| crystal | space group | system | theory | remark | result | measured |
|---|---|---|---|---|---|---|
| Fe1 Pt3 | P4/mmm | Cr dopant on a Pt site (Cr_Pt) (site 2 of 2), sublattice concentration 1/24 | DFT (r2SCAN) | doubtful: the run may have ended in a false, metastable or unconverged electronic or spin state | density of states within about 0.4 eV of the Fermi level 0.699 states/eV per atom; spin polarisation near the Fermi level 5.12 %; net spin moment of the cell 2.863 μB | - |
| Ge2 Pd1 Pt3 | Pmc21 | - | DFT (LDA) | - | density of states within about 0.4 eV of the Fermi level 0.206 states/eV per atom | - |
| Cd3 Ni1 Ti8 | P4/mmm | - | DFT (r2SCAN) | - | density of states within about 0.4 eV of the Fermi level 0.745 states/eV per atom | - |
| Ag1 Cu1 Ga4 | P4/mmm | - | rev-vdW-DF2 | - | density of states within about 0.4 eV of the Fermi level 0.322 states/eV per atom | - |
| Ga1 La2 Ni4 Si3 | P-4m2 | neutral missing Ni atom (V_Ni) (site 3 of 3), 30-atom supercell | DFT (r2SCAN) | - | density of states within about 0.4 eV of the Fermi level 0.659 states/eV per atom | - |
| Mo1 Rh5 V4 | P4/mmm | Nb dopant on a vanadium site (Nb_V) (site 2 of 2), 12.5% Nb substitution | DFT (r2SCAN) | - | density of states within about 0.4 eV of the Fermi level 0.958 states/eV per atom | - |
| MnAu5Cu | P4/mmm | neutral Mn vacancy, 28-atom cell | hybrid DFT (HSE06) | - | density of states within about 0.4 eV of the Fermi level 0.194 states/eV per atom; spin polarisation near the Fermi level 10.34 %; net spin moment of the cell 14.72 μB; largest spin moment on one atom 4.593 μB | - |
| Ca1 Pd8 Sn4 Sr1 | I422 | - | LDA (VWN) | - | density of states within about 0.4 eV of the Fermi level 0.422 states/eV per atom | - |
| Ca3 Mn2 N4 | C2/m | in the ferromagnetic phase | WC | - | density of states within about 0.4 eV of the Fermi level 0.512 states/eV per atom; spin polarisation near the Fermi level 0.65 %; largest spin moment on one atom 0.509 μB | - |
| Au1 In8 Ni3 | Ibam | - | DFT (LDA) | - | density of states within about 0.4 eV of the Fermi level 0.474 states/eV per atom | - |
| Sn2 Te3 | R-3m | P dopant on a Te site (P_Te) (3-fold site), sublattice concentration 1/21 | DFT (LDA) | doubtful | density of states within about 0.4 eV of the Fermi level 0.463 states/eV per atom | - |
| TaIrCoAl | P4mm | neutral Co-on-Ta antisite, 32-atom cell | DFT (r2SCAN) | - | density of states within about 0.4 eV of the Fermi level 0.571 states/eV per atom | - |
| tetragonal GaIrBa2N | P4/mmm, #123 | Bi-for-Ir substitution, 1-in-6 replacement | BLYP | - | density of states within about 0.4 eV of the Fermi level 0.635 states/eV per atom | - |
| Co4 Fe6 Ni1 Pd1 | C2/m | - | DFT-PBEsol | - | density of states within about 0.4 eV of the Fermi level 0.957 states/eV per atom; spin polarisation near the Fermi level -63.84 %; largest spin moment on one atom 2.793 μB | - |
| ZrTaSiSn | P3m1 | - | DFT (r2SCAN) | - | density of states within about 0.4 eV of the Fermi level 0.477 states/eV per atom | - |
| Au4 Ca5 In1 | P4/mmm | Pt dopant on an Au site (Pt_Au) (site 2 of 2), sublattice concentration 1/16 | DFT (LDA) | - | density of states within about 0.4 eV of the Fermi level 0.565 states/eV per atom | - |
| spinel Mg2VO4 | - | - | MVS | - | density of states within about 0.4 eV of the Fermi level 0.372 states/eV per atom; spin polarisation near the Fermi level 100 %; largest spin moment on one atom 0.959 μB | - |
| C8H6N2O2Te4 | P-1 | -3% isotropic strain within the (010) plane | rVV10 | - | density of states within about 0.4 eV of the Fermi level 0.095 states/eV per atom; energy relative to the unstrained cell 3.730 meV/atom; mean in-plane stress, positive in tension -1.498 GPa | - |
| Ca1 Ge2 Ni1 Ru1 | I-4m2 | - | optB88-vdW | - | density of states within about 0.4 eV of the Fermi level 0.439 states/eV per atom | - |
| H3 Nd1 O3 | P63/m | neutral missing Nd atom (V_Nd), 28-atom supercell | DFT (r2SCAN) | doubtful: the cell isn't fully relaxed | density of states within about 0.4 eV of the Fermi level 0.424 states/eV per atom; spin polarisation near the Fermi level 90.84 %; net spin moment of the cell 6 μB; largest spin moment on one atom 2.618 μB | - |
| Sc6Sb2P | P-62m | In substituting for Sb, 25% In | DFT (r2SCAN) | - | density of states within about 0.4 eV of the Fermi level 1.075 states/eV per atom | - |
| Ag2 F5 | P-1 | - | DFT (r2SCAN) | - | density of states within about 0.4 eV of the Fermi level 0.208 states/eV per atom | - |
| trigonal BaSi2 | - | - | MS-B86bl | - | density of states within about 0.4 eV of the Fermi level 0.271 states/eV per atom | - |
| Bi1 La2 Pd2 | P4/mbm | - | r2SCAN+SOC | - | density of states within about 0.4 eV of the Fermi level 0.573 states/eV per atom | - |
| Nb1 Se2 | C2/m | - | rev-vdW-DF2 | - | density of states within about 0.4 eV of the Fermi level 0.557 states/eV per atom | - |
| Fe3 Se4 | R-3 | - | DFT (LDA) | - | density of states within about 0.4 eV of the Fermi level 0.688 states/eV per atom; spin polarisation near the Fermi level 7.86 %; largest spin moment on one atom 1.596 μB | Fe3 Se4 (monoclinic Cr3S4 type, C2/m): ordered moment 2.27 μB (powder, for Fe, 4.2 K, neutron diffraction) |
| Ta4ZrNbW2Co4 | Amm2 | +1.5% biaxial strain in the (001) plane | DFT-PBEsol | - | density of states within about 0.4 eV of the Fermi level 0.938 states/eV per atom; energy relative to the unstrained cell 6.324 meV/atom; mean in-plane stress, positive in tension 4.306 GPa | - |
| Ge4 Hf4 Nb1 V1 | P4/m | - | optB88-vdW | - | density of states within about 0.4 eV of the Fermi level 0.568 states/eV per atom | - |
| Au8 Cu2 Mn1 | C2/m | - | DFT (r2SCAN) | - | density of states within about 0.4 eV of the Fermi level 0.289 states/eV per atom; spin polarisation near the Fermi level -3.81 %; largest spin moment on one atom 4.374 μB | - |
| Au1 Pd2 Zn3 | P4/mmm | neutral Zn antisite on the Pd site (Zn_Pd), 24-atom supercell | DFT-PBEsol | - | density of states within about 0.4 eV of the Fermi level 0.329 states/eV per atom | - |
| Ru4FeAl5 | P4/mmm | - | DFT-PBEsol | - | density of states within about 0.4 eV of the Fermi level 0.807 states/eV per atom; spin polarisation near the Fermi level -17.39 %; largest spin moment on one atom 0.983 μB | - |
| Ni6Al5Si | Cmmm | - | optB86b-vdW | - | density of states within about 0.4 eV of the Fermi level 0.382 states/eV per atom | - |